{"compound": "Fe3CoPt2Ni2", "space_group": "Pmmm", "system": "-0.75% [100] uniaxial strain", "method": "MACE-MPA-0 (machine-learned potential)", "strain-induced change in total energy [meV atom⁻¹]": 0.354, "applied uniaxial stress (σ > 0 for tension) [GPa]": -1.183}
{"compound": "Ra2YbSbO6", "space_group": "Fm-3m", "method": "DFT-r2SCAN", "energy separation to the next valence band of the same spin [eV]": 0.04}
{"compound": "Ga4As3P", "space_group": "P-43m", "method": "full matrix elements in PBEsol, on HSE06's bands", "electron mobility calculated with full electron–phonon matrix elements [cm² V⁻¹ s⁻¹]": 7000}
{"compound": "InSI", "space_group": "I41/a", "method": "DFT-HSE06", "static relative permittivity": 5.5}
{"compound": "Ga5B3Sb8", "space_group": "R3m", "method": "DFT-r2SCAN", "remark": "metallic, and in good metals electrons carry most of the heat; the lattice part leaves out scattering by electrons, so may be too high", "lowest zone-centre optic mode frequency (negative when imaginary) [cm⁻¹]": 28.14, "Tr(κL)/3 at 300 K [W m-1 K-1]": 22.57, "lattice thermal conductivity κ⊥ (normal to c) at 300 K [W m-1 K-1]": 25.26, "lattice thermal conductivity κL along c at 300 K [W m-1 K-1]": 17.17, "lattice thermal conductivity (κxx + κyy + κzz)/3 at 300 K with one isotope per element [W m-1 K-1]": 23.41}
{"compound": "Tl2BaCaI6", "space_group": "R3", "method": "r²SCAN+rVV10", "average volume per atom [Å³/atom]": 46.5}
{"compound": "C4H9Li2MoNO9", "space_group": "C2/m", "method": "r²SCAN+U+rVV10", "modulus of the nitrogen nuclear quadrupole coupling e²Qq/h [MHz]": 3.49, "highest nuclear quadrupole resonance frequency of nitrogen [MHz]": 2.99}
{"compound": "SiTeS", "space_group": "I212121", "method": "HSE06 with spin-orbit coupling", "HSE06 direct–fundamental gap difference including SOC [eV]": 0.01, "decrease in the HSE06 bandgap on including SOC [eV]": -0.02}
{"compound": "Si1−xGex (x = 0.1875)/Si0.0625Ge0.90625Sn0.03125 interface (substrate: Si(001))", "method": "HSE06 with spin–orbit coupling", "CBO (Si0.0625Ge0.90625Sn0.03125 relative to Si0.8125Ge0.1875) [eV]": 0.285, "VBO (Si0.8125Ge0.1875 relative to Si0.0625Ge0.90625Sn0.03125) [eV]": -0.862, "calculated band gap Eg of Si0.8125Ge0.1875 [eV]": 0.980, "calculated band gap Eg of Si0.0625Ge0.90625Sn0.03125 [eV]": 0.403}
{"compound": "C12H12N2Te2", "space_group": "P-1", "system": "pressure: 1 GPa", "method": "r²SCAN+D3(BJ)", "average volume per atom [Å³/atom]": 10.5, "lab value": "C12H12N2Te2 (P-1) at ambient pressure: volume = 11.63 Å³/atom (93 K, diffraction)"}
{"compound": "NiH10As4O16", "space_group": "P-1", "method": "r²SCAN+U+rVV10", "G-modulus [GPa]": 16, "E [GPa]": 41}
{"compound": "Hf5Al3N", "space_group": "P63/mcm", "method": "DFT-r2SCAN", "average volume per atom [Å³/atom]": 17.6}